Computed values

Crystal; Symmetry; Case; Method; Calculated band gap [eV]; expt.
Ba2MgAu6Al; R-3m; (11-20) surface, 10.3 Å film; r2SCAN meta-GGA; 0.00; -
Ba2NiC2; P-3m1; -; HSE06 hybrid DFT; 0.00; -
BaZnOS; Cmc21, No. 36; -; HSE06@PBE; 3.65; BaZnOS (orthorhombic): band gap = 3.9 eV
Pt(SO4)2; C2/m; -; r2SCAN+rVV10; 2.24; -
Bi2MgSnO6; R3, No. 146; -; HSE06 hybrid DFT; 4.22; -
SiO2; P-421m, No. 113; -; HSE06 hybrid DFT; 7.34; SiO2 (quartz, P3121): band gap = 9.0 eV (approximate)
laffittite (AgHgAsS3); -; -; GW (G0W0 from r2SCAN); 2.11; band gap = 1.9 eV (powder)
NaGdGe38Se8S32; P1, No. 1; -; HSE06 hybrid DFT; 2.19; -